DFT results

According to DFT (PBEsol), Hf2TaNbC4 [P4/mmm] has a wavenumber of the lowest-lying optical phonon at the Brillouin zone centre (negative if imaginary) of 116.9 1/cm, a basal-plane resistivity due to electron-phonon scattering at 300 K of 18.52 micro-ohm cm, a phonon contribution to the c-axis resistivity at 300 K of 23.09 micro-ohm cm, an e-ph coupling constant of 0.545 and an average distance an electron travels between collisions at 300 K of 6.598 nm. According to DFT (PBEsol), tetragonal Cd2ZnTe3 [#119] has a wavenumber of the lowest-lying optical phonon at the Brillouin zone centre (negative if imaginary) of 37.27 1/cm, a direction-averaged lattice contribution to the thermal conductivity at 300 K of 4.856 W m-1 K-1, a lattice thermal conductivity κ_⊥ (normal to c) at 300 K of 5.321 W m-1 K-1 and an isotropic average of the lattice thermal conductivity tensor at 300 K in the absence of isotopic disorder of 4.953 W m-1 K-1. According to PET-OMat-S (machine-learned potential), tetragonal Ir2Cu [#123] has a wavenumber of the lowest-lying optical phonon at the Brillouin zone centre (negative if imaginary) of -75.58 1/cm. According to DFT (PBEsol), trigonal CdHgSSe [#156] has a wavenumber of the lowest-lying optical phonon at the Brillouin zone centre (negative if imaginary) of 28.00 1/cm. According to DFT (PBEsol), hcp Rb [P63/mmc] has a wavenumber of the lowest-lying optical phonon at the Brillouin zone centre (negative if imaginary) of 20.11 1/cm. At the DFT (PBEsol) level, trigonal GeSi3 [#156] shows a wavenumber of the lowest-lying optical phonon at the Brillouin zone centre (negative if imaginary) of 79.49 1/cm, a direction-averaged lattice contribution to the thermal conductivity at 300 K of 59.14 W m-1 K-1, a lattice thermal conductivity κ_⊥ (normal to c) at 300 K of 68.41 W m-1 K-1 and an isotropic average of the lattice thermal conductivity tensor at 300 K in the absence of isotopic disorder of 66.44 W m-1 K-1. As measured, Si0.75Ge0.25 (alloy, amorphous) has a thermal conductivity of 0.76 W/(m K) (298 K, cross-plane, sputtered film) and a thermal conductivity of 0.76 W/(m K) (298 K, sputtered film, out-of-plane). At the EAM (force field) level, cubic NiWMoAl [#216] shows a wavenumber of the lowest-lying optical phonon at the Brillouin zone centre (negative if imaginary) of 157.8 1/cm. At the PET-OMat-S (machine-learned potential) level, half-Heusler TaCoSn shows a wavenumber of the lowest-lying optical phonon at the Brillouin zone centre (negative if imaginary) of 173.3 1/cm, a direction-averaged lattice contribution to the thermal conductivity at 300 K of 18.64 W m-1 K-1 and an isotropic average of the lattice thermal conductivity tensor at 300 K in the absence of isotopic disorder of 18.94 W m-1 K-1. As measured, it has a thermal conductivity of 5.7 W/(m K) (300 K, less the electrons' part).